DFT results

Within DFT (r2SCAN), Ba2NdAlO5 (P21) is found to have an elastic constant (C46) of -6.9 GPa. Within LAK, Ti₂Rh (I4/mmm) (-3.6% isotropic strain within the (001) plane) is found to have a volume of 15.4 Å³ per atom. Within DFT (r2SCAN), ilmenite sodium niobate is found to have a shear modulus of 43.5 GPa, a Young's modulus of 112 GPa, a Poisson ratio of 0.29, a density of 4.25 g/cm³, a hydrostatic bulk modulus of 77.6 GPa and a universal anisotropy index of 1.2. In the lab, NaNbO3 (Pbcm) shows a bulk modulus of 157.5 GPa (298 K). In the lab, NaNbO3 (orthorhombic, Pbcm) shows a density of 4.55 g/cm³. Na₂Dy₂B₂TeO₁₀ (P2₁/c) (for T = 600 K) was studied in DFT (r2SCAN), where its frequency below which heat is carried (50%) equals 55 cm-1 and its frequency below which heat is carried (90%) equals 316 cm-1. SnGe4O9 (C2) was studied in DFT (r2SCAN), where its electron density of states mass equals 2.8 m_e, its effective density of conduction states at 300 K equals 1.2e+20 per cm³, its distance to the next conduction band equals 1.12 eV, its hole mass equals 3.8 m_e, its hole density of states mass equals 7.0 m_e and its effective density of valence states at 300 K equals 4.6e+20 per cm³. Within r2SCAN+rVV10, the trigonal Ti₂O(0001)/zinc-blende AlSb(110) interface, fit 3 (remark: this method failed a lab check: work of separation) is found to have a work of separation of 2.46 J/m². Ba₂Sr₃Sn₄ (P2₁/c) was studied in DFT (r2SCAN), where its net spin moment (with spin-orbit coupling) equals 0.68 μB per formula unit. La11V12O36 (P1) was studied in r2SCAN+U, where its energy of formation equals -3.21 eV per atom. 2H-BaNiO3 (P63/mmc) (-3% uniaxial strain along [0001]) was studied in hybrid DFT (HSE06), where its lowest optical phonon at the zone centre (negative if imaginary) equals 48.23 cm⁻¹. Within DFT (r2SCAN), V₂RhPtH (P4/mmm) is found to have a plasma frequency of 5.09 eV, a rms Fermi velocity of 4.78 ×10⁵ m/s, a resistivity times mean free path of 9.74 ×10⁻¹⁶ Ω m², a lowest plasma frequency of 4.74 eV, a highest plasma frequency of 5.72 eV and a resistivity times mean free path along best axis of 8.89 ×10⁻¹⁶ Ω m². Within MS2, rock-salt hafnium carbide (Fm3̄m) is found to have an isotropic shear modulus of 196 GPa, an isotropic Young's modulus of 470 GPa, an isotropic Poisson's ratio of 0.196, an elastic constant C11 of 557 GPa, an elastic constant C12 of 108 GPa and an elastic constant C13 of 108 GPa. Experiment gives it a shear modulus of 193 GPa (polycrystal, 298 K, C/Hf 0.967, adjusted to zero porosity), a Young's modulus of 424 GPa (rock salt), a Poisson's ratio of 0.18 (298 K), a C11 of 500 GPa and a C12 of 114 GPa (B1 NaCl, 298 K). kappa-Co₃AlC (Pm3̄m) was studied in MACE-MPA-0 (machine-learned potential), where its energy of formation equals -0.24 eV per atom. Within r2SCAN, for its lowest face, lutetium nickel borocarbide (LuNi₂B₂C) (I4/mmm) is found to have a surface energy of 1.79 J/m² and a work function of 4.21 eV. C32H32ClN4O4Ru2 (I-4) was studied in r2SCAN+rVV10, where its bulk modulus equals 16 GPa. Within DFT-PBEsol, Nb₂B₃ (Cmcm) is found to have a density of states within about 0.4 eV of the Fermi level of 0.280 states/eV per atom. Within r2SCAN+rVV10, KCeTe2 (R-3m) is found to have an energy above hull of 0.0 meV/atom, a cohesive energy of 4.24 eV/atom, a density of 4.78 g/cm³ and a formation energy with spin-orbit coupling of -1.659 eV/atom. Within DFT (r2SCAN), the (210) surface of TcP (Pnma) is found to have a surface energy of 1.70 J/m². Ca₂MgPd₂ (Immm) was studied in PET-OMAD-S (machine-learned potential), where its lowest optical phonon at the zone centre (negative if imaginary) equals 91.18 cm⁻¹. K₂TiBr₄I₂ (C2/m) was studied in MVS (remark: doubtful), where its hole mass (harmonic mean over directions) equals 1.764 m_e. Sc4Se3S2 (C2/m) was studied in DFT (r2SCAN), where its resistivity at 300 K equals 52.0 μΩ cm. Within DFT (r2SCAN), C14H18O8 (P21) is found to have a r2SCAN gap without the coupling of 5.19 eV. MgIr₄Al₃ (P4/mmm) was studied in DFT (r2SCAN), where its colour CIELAB (L*) equals 73, its colour CIELAB (a*) equals 0.00, its colour CIELAB (b*) equals 3 and its colour CIELAB (C*) equals 3. A (100) slab of KNa₂VSe₄ (I4̄2m) (thickness t = 3.7 Å) was studied in hybrid DFT (HSE06), where its calculated smallest direct gap equals 2.297 eV. Tl₂PbHfS₄ (C2/c) was studied in r2SCAN+rVV10, where its shear modulus equals 25.5 GPa, its Young's modulus equals 65.2 GPa, its Poisson ratio equals 0.28, its density equals 7.59 g/cm³, its hydrostatic bulk modulus equals 48.7 GPa and its universal anisotropy index equals 1.1. Within DFT (r2SCAN), Cd2SeS (I-42d) is found to have a powder d of 19.1 pm/V, a largest d with pump and harmonic polarised alike of 26.1 pm/V and a Miller ratio of 0.153 pm/V. YCu₉In₂ (R3̄m) was studied in DFT (r2SCAN), where its volume equals 14.5 Å³ per atom. Within r2SCAN+U, a (110) slab of RbAgNiF₆ (F4̄3m) is found to have a surface energy of 0.67 J/m². Within hybrid DFT (HSE06), a tellurium dopant on a silicon site in amorphous Si₂N₂O (remark: this method missed its lab check in oxides; a learned potential made the glass; only 3 of 6 sites gave a value) is found to have a standard deviation over sites of the vertical level above valence band (charge +1 to 0) of 0.82 eV. LuZrMnB6 (P6mm) was studied in PBEsol+DMFT at 600 K with a fixed double counting, where its magnetic ions' share of the states at the poorer edge of the gap by DMFT, taken as 0 if there is no gap or a wide band sets it equals 0.00 % and its mean lasting moment of the Mn atoms by DMFT equals 2.00 μB. Within r2SCAN+rVV10, the Pd(111)/Ta₃N₅(110) interface is found to have a spacing of 1.80 Å. natisite-type lithium titanium silicate was studied in DFT (r2SCAN), where its field gradient Vzz (Li) equals 0.23 ×10²¹ V/m², its field gradient's asymmetry (Li) equals 0.19, its quadrupole coupling size (Li) equals 0.219 MHz, its highest NQR line (Li) equals 0.110 MHz, its field gradient Vzz (Ti) equals 1.75 ×10²¹ V/m² and its field gradient's asymmetry (Ti) equals 0.00. Ag2HgTeBr2 (Cmc21) was studied in r2SCAN+rVV10, where its volume equals 27.9 Å³ per atom.